Simulation summary

We ran r²SCAN on BaLa₂FeN₄ in Cmcm and found that its principal EFG component Vzz at the Ba site is 13.4 ×10²¹ V/m², its barium electric field gradient (EFG) asymmetry parameter is 0.00, its Ba NQCC (absolute value) is 76.4 MHz, its highest NQR transition frequency for Ba is 38.2 MHz, its principal EFG component Vzz at the La site is 5.55 ×10²¹ V/m² and its lanthanum electric field gradient (EFG) asymmetry parameter is 0.10.
When HfPN₃ in C2/c is calculated with r²SCAN, the band center of the strongest IR absorption is 947 1/cm, the band strength A of the most intense IR absorption is 2059 km/mol, the sum of IR intensities is 8543 km/mol and the highest polar longitudinal optical phonon frequency is 1162 1/cm.
When MoPtAl₂ in P4/mmm is calculated with PBEsol, the lowest zone-centre optic mode frequency (negative when imaginary) is 110.5 1/cm.
We ran r²SCAN on Ca2IrSi in Amm2 and found that its interband ε2 at 0.5 eV is 40, its interband ε2 at 0.75 eV is 17, its interband ε2 at 1 eV is 17, its interband ε2 at 1.25 eV is 15, its interband ε2 at 1.5 eV is 12 and its interband ε2 at 2 eV is 17.
When ScIr2Ga in Fm-3m (-2% biaxial strain in the (110) plane) is calculated with r²SCAN, the lowest zone-centre optic mode frequency (negative when imaginary) is 156.2 1/cm.
When free carriers (electrons) in K₂LiBO₃ in C2 is calculated with r2SCAN + spin-orbit coupling, the S at carrier concentration 1e+18 cm⁻³ and T = 900 K is -558 uV/K, the S at carrier concentration 1e+19 cm⁻³ and T = 900 K is -361 uV/K and the S at carrier concentration 1e+20 cm⁻³ and T = 900 K is -175 uV/K.
When 2H-CuInO₂ is calculated with r²SCAN, the F_vib including zero-point energy at 50 K is 57 meV atom⁻¹, the F_vib including zero-point energy at 100 K is 55 meV atom⁻¹, the F_vib including zero-point energy at 200 K is 42 meV atom⁻¹, the F_vib including zero-point energy at 298 K is 21 meV atom⁻¹, the F_vib including zero-point energy at 600 K is -80 meV atom⁻¹ and the F_vib including zero-point energy at 1000 K is -271 meV atom⁻¹.
We ran r²SCAN on Y₂Pt₃AuAl₄ in P4̄m2 and found that its theoretical electronic band gap Eg with SOC included is 0.00 eV.
When Cu₃VO₄ in I4̄2m is calculated with HSE06 + spin-orbit coupling, the thermoelectric power of the undoped crystal at 900 K with density-of-states scattering is -947 uV/K.
We ran HSE06 on Ba₂NbN₃ in Cmce and found that its theoretical smallest direct gap is 2.90 eV and its theoretical electronic band gap Eg with SOC included is 2.90 eV.
We ran HSE06 on MgMn₂O₄ in Cm and found that its theoretical smallest direct gap is 2.28 eV.
When Ti2PtNi2 in P4/mbm is calculated with PET-OMat-S (machine-learned potential) (remark: without LO-TO splitting), the highest phonon wavenumber at q = 0 (without LO–TO splitting) is 297 1/cm.
When L10 TaIr is calculated with r²SCAN, the V/N is 15.8 Å3/atom. When TaIr (Pmma) is measured, the volume is 15.47 Å³/atom (diffraction).
We ran SCAN+rVV10 on the (001) surface of CsNaMgO2 in C2/c (9.7 Å film) and found that its theoretical band gap Eg is 1.94 eV.
When Ca₂AuP in Fm3̄m is calculated with LDA, the lowest zone-centre optic mode frequency (negative when imaginary) is 85.40 1/cm.
We ran r²SCAN on a nearest-neighbor Nᵢ–P_N pair in wurtzite GaN (remark: P_N–N_i(+3) has rearranged away from the named sites) and found that its charge-state transition level (+1/+3) referenced to the VBM is 0.97 eV.
When C₈H₆O₅Zn in C2/c is calculated with HSE06, the theoretical smallest direct gap is 4.06 eV and the theoretical electronic band gap Eg with SOC included is 4.05 eV.
When ZrGeF₆ in P2/c is calculated with HSE06, the theoretical energy band gap of an isolated layer is 6.18 eV.
When NaAgMnBr6 in P312 is calculated with r2SCAN+U+rVV10, the valence-band hole effective mass within the ab plane is 9.8 m₀ and the m*h,∥c is 12 m₀.
When CaCuBiTe₃ in P2₁/m is calculated with r²SCAN (remark: doubtful), the direction-averaged hole mass mh (harmonic mean) is 0.737 m₀.
When CaTiS₃ in Pnma is calculated with HSE06 + spin-orbit coupling, the undoped a-axis Seebeck coefficient at 600 K is -173 uV/K, the undoped a-axis Seebeck coefficient at 900 K is -170 uV/K, the thermopower S (undoped, b direction, 600 K) is -34 uV/K, the thermopower S (undoped, b direction, 900 K) is -91 uV/K, the c-axis Seebeck coefficient αc (undoped, T = 600 K) is 23 uV/K and the c-axis Seebeck coefficient αc (undoped, T = 900 K) is -23 uV/K.
When Ba₂ThO₄ in Pbam is calculated with r²SCAN, the electron m* (∥ c) is 0.51 m₀, the electron effective mass along the b axis is 0.85 m₀ and the me* along a is 1.0 m₀.
When Na₂CuF₄ in P2₁/c is calculated with r2SCAN+U, the density is 3.68 g cm⁻³ and the energy above the convex hull of competing phases is -18 meV atom⁻¹.
When Sr₄OBr₆ in P6₃mc is calculated with r2SCAN+rVV10, the V/N is 28.6 Å3/atom.